## CaF₂(110) deposited on SnO₂(110), coincidence cell 2
r2SCAN+rVV10 results
work per unit area to separate the interface into two free surfaces: 1.06 J/m2
d_min (film–substrate): 2.02 angstrom
interface dipole barrier: -2.14 eV

## K₄Ac₃US₈ (No. 166)
r2SCAN+rVV10 results
mean Bader basin volume V_Bader of K: 21.6 Å3
mean Bader basin volume V_Bader of Ac: 25.0 Å3
mean Bader basin volume V_Bader of U: 22.4 Å3
mean Bader basin volume V_Bader of S: 36.6 Å3

## PtSiS (Pca21), holes
r2SCAN with spin–orbit coupling results
Seebeck coefficient α for a doping density of 1e+18/cm³ at 600 K: 679 μV/K
Seebeck coefficient α for a doping density of 1e+19/cm³ at 600 K: 482 μV/K
Seebeck coefficient α for a doping density of 1e+20/cm³ at 600 K: 290 μV/K
Seebeck coefficient α for a doping density of 1e+21/cm³ at 600 K: 124 μV/K

## Sr5C4S (Cm)
r2SCAN+rVV10 results
energy of exfoliation: 60.5 meV/Å^2
exfoliation energy: 151 meV/atom
N(E_F) of the monolayer: 0.49 per eV per atom
ΔV_vac across the monolayer: 0.02 eV
layer thickness d (between outermost atomic centres): 8.55 angstrom

## Rb2KUS4 (P2/m)
r2SCAN+rVV10 results
distance to the convex hull: 25 meV/atom
atomization energy per atom: 4.20 eV per atom
crystallographic density D_x: 4.03 g/cm³
SOC-corrected formation energy: -1.599 eV per atom

## Ba₃ZnGa (No. 63)
r2SCAN+rVV10 results
crystallographic density D_x: 4.70 g/cm³
decomposition energy ΔE_d (compound minus competing phases): 24 meV/atom
atomization energy per atom: 2.54 eV per atom
DOS at the Fermi level: 0.61 per eV per atom

## Na₃(SeO₄)F (No. 215)
DFT (r2SCAN) results
V/N: 14 A^3/atom

## BaLaGaO₄ (No. 19), (101) surface
DFT (r2SCAN) results
surface formation energy: 1.0 J/m2

## Zr₁₀Bi₇ (No. 162)
DFT (r2SCAN) results
nearest-neighbour Zr–Bi distance: 2.90 angstrom
NN Zr–Zr separation: 3.01 angstrom

## Ti₂TaV₃C₄ (No. 164)
optB86b-vdW results
net spin moment: 0.2 μB/atom

## C₃H₉ClN₂O₂ (No. 4)
r2SCAN+rVV10 results
elastic constant C11: 37.1 GPa
elastic constant C12: 24.8 GPa
elastic constant C13: 11.2 GPa
elastic constant C22: 33.6 GPa
elastic constant C23: 14.8 GPa
elastic constant C33: 26.2 GPa

## Mn(SO₄)(OH)·2H₂O (No. 14)
r2SCAN+U+rVV10 results
electron effective mass m_e* along the b direction: 0.82 m_0
electron effective mass m_e* at 3° from a: 2.9 m_0
effective electron mass at 3° to the ab-plane normal: 40 m_0

## Th2Zn17-type Sm₂Fe₁₅Al₂
DFT (r2SCAN) results
remark: metallic, and in good metals electrons carry most of the heat
Pugh's ductility index (B/G): 1.90
longitudinal sound velocity: 5.28 km s⁻¹
transverse elastic wave velocity v_t: 2.94 km s⁻¹
average elastic wave velocity v_m: 3.27 km s⁻¹
θ_D: 402 K
amorphous limit of the lattice thermal conductivity: 1.1 W m-1 K-1

## La₂Pt₃Sb (No. 69)
DFT (r2SCAN) results
La 5d projected DOS at the Fermi level (states/eV per La atom): 0.26
La 4f projected DOS at the Fermi level (states/eV per La atom): 0.031
Pt 5d projected DOS at the Fermi level (states/eV per Pt atom): 0.11
Sb 5s projected DOS at the Fermi level (states/eV per Sb atom): 0.005
Sb 5p projected DOS at the Fermi level (states/eV per Sb atom): 0.17

## Ru₄Si₃(001) on top of rhombohedral InSe(0001)
r2SCAN+rVV10 with HSE06 band edges results
remark: this method failed a lab check: a barrier's change between two metals on one substrate
Schottky barrier to the conduction band: -0.00568 eV
Schottky barrier to the valence band: 1.13 eV

## YAlF₆ (No. 225)
DFT (r2SCAN) results
elastic constant C11: 254 GPa
elastic constant C12: 23.6 GPa
elastic constant C44: 19.9 GPa

## Na₂Yb₂B₂TeO₁₀ (No. 14)
DFT (r2SCAN) results
electron effective mass m_e* at 9° from a: 21 m_0
effective electron mass at 9° to the ab-plane normal: 41 m_0

## keatite (SiO₂), under uniaxial strain of +0.75% in the [001] direction
DFT-PBEsol results
theoretical band gap E_g: 5.6 eV
expt.: unstrained SiO2 (quartz, P3121): band gap 9.0 eV (approximate)

## cubic AlAs
r2SCAN+D3 results
V/N: 23 A^3/atom
expt.: volume 22.67 Å³/atom (diffraction)

## Zn₃Mn₂O₇ (No. 36)
hybrid DFT (HSE06) results
highest Mn on-site moment magnitude within atom-centered spheres: 2.67 μ_B

## Mg₂ZnF₆ (No. 58)
r2SCAN shifted to the HSE06 gap results
long-wavelength limit of the optical refractive index n_∞: 1.40
ion-clamped dielectric constant: 1.97
refractive index n (λ = 589 nm): 1.41
optical birefringence (λ → ∞): 0.025
birefringence (λ = 589 nm): 0.026
V_d: 110

## ilmenite-type TlSbO₃ (No. 148), CB electrons
HSE06 with spin–orbit coupling results
Seebeck coefficient α for a doping density of 1e+18/cm³ at 900 K: -746 μV/K
Seebeck coefficient α for a doping density of 1e+19/cm³ at 900 K: -547 μV/K
Seebeck coefficient α for a doping density of 1e+20/cm³ at 900 K: -350 μV/K
Seebeck coefficient α for a doping density of 1e+21/cm³ at 900 K: -162 μV/K

## Hf₂N₂O (No. 11), (010) surface, 3.4-Å-thick slab
hybrid DFT (HSE06) results
surface formation energy: 1.4 J/m2

## Nb₃InSn (No. 11)
DFT (r2SCAN) results
Nb 4d projected DOS at the Fermi level (states/eV per Nb atom): 0.67
In 5s projected DOS at the Fermi level (states/eV per In atom): 0.013
In 5p projected DOS at the Fermi level (states/eV per In atom): 0.12
Sn 5s projected DOS at the Fermi level (states/eV per Sn atom): 0.013
Sn 5p projected DOS at the Fermi level (states/eV per Sn atom): 0.13